Computed values

Q: What does r²SCAN shifted to the HSE06 gap + SOC give for ScPoI [Pmmn]?
A: The refractive index at 589 nm for light polarized along a is 3.19, the index of refraction along b at a wavelength of 589 nm is 3.89 and the RI at 589 nm (along c) is 3.03.

Q: What does r²SCAN + SOC give for Bi₃InS₆ [Cmc2₁] (remark: The undoped crystal's own electrons and holes change the coefficient by 10 μV/K or more up to 10¹⁸ per cm³ at 900 K, and the second set's often at heavier doping and lower temperature too. Those values hang on the gap, and on giving electrons and holes the same relaxation time. r2SCAN usually makes a gap too narrow. HSE06 gives these bands a gap of 1.46 eV)?
A: The 600 K intrinsic carrier concentration is 5.3e+15 per cm³ and the 900 K intrinsic carrier concentration is 4.3e+17 per cm³.

Task: estimate the r2SCAN result for Li₈SnO₆ [R3̄].
Answer: 5s orbital population per Sn atom (occupied states) 0.7, normalized first moment of the occupied Sn 5s projected density of states about the VBM -5.47 eV, 5p orbital population per Sn atom (occupied states) 1.0, normalized first moment of the occupied Sn 5p projected density of states about the VBM -3.07 eV, 2p orbital population per O atom (occupied states) 5.3 and normalized first moment of the occupied O 2p projected density of states about the VBM -1.28 eV

Task: estimate the r2SCAN result for NaTlS₂ [R3̄m] (temperature: 300 K).
Answer: median mean free path of heat carriers 4.4 nm, median velocity of the phonons responsible for heat conduction 1.9 km/s and median phonon lifetime (heat-carrying modes) 2.7 ps

Task: estimate the PBEsol result for Lu₆AsS₄ [Cmcm].
Answer: electronic density of states near the Fermi level (within about 0.4 eV) 0.502 states/eV per atom

Q: What does B3LYP give for C6H8Cl2N2Ni [P2/c] (at 3 GPa)?
A: The calculated electronic band gap is 3.63 eV.

Task: estimate the r²SCAN+D4 result for neighborite (NaMgF₃).
Answer: heat of formation -3.54 eV atom⁻¹
When it is measured, the formation enthalpy is -1702 kJ/mol, or -3.527 eV/atom (powder, 298 K, precipitation calorimetry).

Q: What does HSE06 give for CuAlF₆ [R3̄]?
A: The net spin moment is 0.25 μ_B/atom.

Q: What does r2SCAN give for the (101) SrCaZn surface [Pnma]?
A: The WF is 2.60 eV.

Q: What does r2SCAN give for BaCl₂·H₂O [Pnma]?
A: The minimum oxygen–hydrogen bond distance d_min is 0.97 Å, the minimum hydrogen–chlorine bond distance d_min is 2.25 Å and the minimum barium–oxygen bond distance d_min is 2.83 Å.

Q: What does r2SCAN give for Mg₂GeS₄ [I4̄2m]?
A: The Vzz(Mg) is 0.83 ×10²¹ V/m², the quadrupole asymmetry parameter for magnesium is 0.00, the Mg quadrupolar coupling magnitude is 3.99 MHz, the highest nuclear quadrupole resonance frequency of magnesium is 1.20 MHz, the Vzz(Ge) is 1.44 ×10²¹ V/m² and the quadrupole asymmetry parameter for germanium is 0.00.

Task: estimate the PBEsol result for CaZn₂H₃O₃F₃ [Cm].
Answer: atomic volume 10.9 Å³ per atom